Reported measurements

When Ag2ZnGeS4 (Cu2FeSnS4 type, I-42m, 16 atoms per cell, powder XRD) is measured, the volume of the conventional unit cell is 341.1 Å³, or 21.32 Å³ per atom.
Researchers measured Be13Mg (D2_3, Fm-3c, 112 atoms per cell) and found that its volume of the conventional unit cell is 1057 Å³, or 9.44 Å³ per atom.
When VPO4 (Cmcm, Z = 4, X-ray diffraction) is measured, the volume of the conventional unit cell is 255.6 Å³, or 10.65 Å³ per atom.
When Y2Ti2S2O5 (I4/mmm, Z = 2, powder X-ray diffraction) is measured, the volume of the conventional unit cell is 325 Å³, or 14.77 Å³ per atom.
When Tb3Fe5O12 (Ia-3d, 160 atoms per cell, diffraction) is measured, the volume of the conventional unit cell is 1923 Å³, or 12.02 Å³ per atom.
Researchers measured MnHO2 (Pnma, 16 atoms per cell, diffraction) and found that its volume of the conventional unit cell is 139.5 Å³, or 8.72 Å³ per atom.
Researchers measured FeNiN (filled-up AuCu I type (tP3), P4/mmm, 3 atoms per cell) and found that its volume of the conventional unit cell is 29.74 Å³, or 9.91 Å³ per atom.
Researchers measured PdO (P42/mmc, Z = 2, diffraction) and found that its volume of the conventional unit cell is 48.93 Å³, or 12.23 Å³ per atom.
Researchers measured Na2SO4 (Cmcm, 28 atoms per cell, diffraction) and found that its volume of the conventional unit cell is 351.9 Å³, or 12.57 Å³ per atom.
Researchers measured MgCdH4N4O10 (C2/c, Z = 4, diffraction) and found that its volume of the conventional unit cell is 956.2 Å³, or 11.95 Å³ per atom.
When Sr2LiCoN2 (P42/mnm, Z = 2, single crystal, 293 K, single-crystal X-ray diffraction) is measured, the volume of the conventional unit cell is 217 Å³, or 18.09 Å³ per atom.
Researchers measured BaZnF4 (Cmc21, 24 atoms per cell, 10 K, diffraction) and found that its volume of the conventional unit cell is 354.9 Å³, or 14.79 Å³ per atom.
When CuH16C4SN4O4 (Cmce, 240 atoms per cell, 110 K, diffraction) is measured, the volume of the conventional unit cell is 1939 Å³, or 8.08 Å³ per atom.
Researchers measured CaUO4 (R-3m, hexagonal axes, Z = 3) and found that its volume of the conventional unit cell is 228.8 Å³, or 12.71 Å³ per atom.
When Cs (bcc, Im-3m, 2 atoms per cell) is measured, the volume of the conventional unit cell is 230.3 Å³, or 115.17 Å³ per atom.
Researchers measured TbBS3 (Pna21, Z = 4, 298 K, diffraction) and found that its volume of the conventional unit cell is 381.9 Å³, or 19.09 Å³ per atom.